Computed values

At the r2SCAN+rVV10 level, HgRbAs (P6_3/mmc) shows a crystal density of 6.37 g/cm3, a formation energy ΔE_cp relative to the most competing phases of -35 meV per atom, an atomisation energy per atom of 1.99 eV per atom and an electronic density of states at the Fermi level N(E_F) of 0.03 per eV per atom. At the HSE06+D3 level, Cu3TaTe2Se2 (P3m1) shows an enthalpy of formation of -0.3 eV per atom. According to PET-OMAD-S (machine-learned potential), ScTiN2 (P4/mmm) has a volume of 10 Å3/atom. At the r2SCAN+U+rVV10 level, SmTbMn2O6 (Pmc21) shows a volume of 12 Å3/atom. At the r2SCAN+U level, MnO2 (C2/m) (element: Li) shows a V_avg for Li intercalation of 3.38 V and a Li insertion capacity of 120 mAh/g. According to HSE, rock-salt LaP has a calculated band gap of 0.1 eV. At the r²SCAN level, SnBa2Na2O5 (P-4m2) shows a volume of 16 Å3/atom. At the r2SCAN+rVV10 level, ordered Ba0.5Sr0.5I2 (P4/mmm) shows an enthalpy of formation of -2.0 eV per atom. At the r²SCAN level, GeSi2O6 (C2) (temperature: 300) shows a 4ph scattering rate Γ_4ph normalised by the total rate for heat-carrying modes at 300 K (BTE with r2SCAN force constants) of 29 % and a κ-weighted median phonon MFP (r2SCAN, BTE, 300 K) of 27.1 nm. At the r²SCAN level, FeCo2LiO4 (I-42m) shows a Γ-point spin-phonon shift of 16 cm-1 and a lowest Γ-point optical phonon frequency across both magnetic orders of 149 cm-1. At the GGA-PBE level, Heusler SnZrCo2 (Fm-3m) shows an enthalpy of formation of -0.4 eV per atom. At the PET-OMAD-S (machine-learned potential) level, cubic BAs (F-43m) (-2.4% biaxial strain in the (111) plane) shows a volume of 13 Å3/atom. As measured, unstrained BAs (F-43m) has a volume of 13.63 Å³/atom (diffraction). At the r²SCAN level, Ru9WV2 (R3m) shows a volume of 14 Å3/atom. According to r²SCAN, Al8Fe4Na (I4/mmm) has a crystal density of 4.03 g/cm3, a formation energy ΔE_cp relative to the most competing phases of 43 meV per atom, an atomisation energy per atom of 3.92 eV per atom and an electronic density of states at the Fermi level N(E_F) of 0.44 per eV per atom. According to r2SCAN+rVV10, PdCs2Br4 (P4/mmm) has a calculated Kane energy at the minimum direct band gap of 0.00 eV. According to GGA-PBEsol, Al3N2P (P3m1) has a crystal density of 2.936 g/cm3, a mean nearest-neighbour (NN) spacing of 1.968 Å, a unit-cell edge length a of 3.294 Å, a c lattice constant of 8.424 Å and a mean first-shell distance at the Al site of 1.960 Å.